r2SCAN run on HgCu2O4 in I4_1/amd finished: calculated VBM–CBM gap = 0.68 eV
HSE06 run on okayamalite (Ca2SiB2O7) finished: calculated VBM–CBM gap = 7.72 eV
r2SCAN+rVV10 run on NbSb3O7 in P-1 finished: calculated VBM–CBM gap = 3.11 eV
HSE06 run on rhombohedral lanthanum gallium oxide in R-3c finished: calculated VBM–CBM gap = 5.47 eV [experiment: LaGaO3 (Pnma): band gap 4.4 eV]
r2SCAN run on BiLi3O4 in P4_2/mnm finished: calculated VBM–CBM gap = 1.80 eV
LDA run on PbGe2Si2 in R3m finished: calculated VBM–CBM gap = 0.00 eV
DD-RSH-CAM run on CsMnBr3 (caesium manganese bromide) in Pm-3m finished: calculated VBM–CBM gap = 4.81 eV
GW (G0W0@r2SCAN) run on Cs2TeBr6 in I4/mmm finished: calculated VBM–CBM gap = 3.69 eV [experiment: Cs2TeBr6 (Fm-3m): optical gap 2.2 eV (optical)]